Compound  Symmetry  System  Theory  Remark  Mean atomic volume [Å3/atom]  expt.
laitakarite (Bi$_{4}$Se$_{3}$)  R$\bar{3}$m  -  vdW-DF3-opt2  -  30.5  volume 30.08 Å³/atom (diffraction)
Mo2C  P-31m  -  r²SCAN  -  12.4  -
LiGaMo$_{2}$O$_{8}$  P$\bar{1}$  -  r²SCAN  -  13.0  volume 12.93 Å³/atom (293 K, diffraction)
Fe$_{3}$Ir$_{2}$  C2/m  -  r²SCAN  -  13.0  -
Sr2Au4InGa3  P-4m2  -  r²SCAN  -  22.2  -
B$_{5}$N$_{2}$P$_{2}$As  R3m  -  HSEsol  -  9.6  -
Zn0.756Sn0.244S  F-43m  random alloy  r²SCAN  The cell didn't keep the structure that is given, since its atoms moved up to 1.7 Å from their sites, so its values are those of a distorted form  21.6  -
LuZnF$_{5}$  C2/c  -  r²SCAN  -  14.9  -